DFT results

Crystal	Symmetry	System	Method	Calculated electronic band gap [eV]	expt.
tetragonal Ca<sub>2</sub>ZnN<sub>2</sub>	I4/mmm	-	GW (G0W0 from PBE)	1.52	band gap 1.6 eV (crystalline Ca2ZnN2, powder)
HgZnTe2	I-42d	-	DFT (r2SCAN)	0.54	-
SnPtSSe3	Pm	sheet, 1 layer	PBE+D3(BJ)	0.76	-
cubic ZrRu	Pm-3m	lattice fixed to that of TiRu	DFT (PBEsol)	0.00	-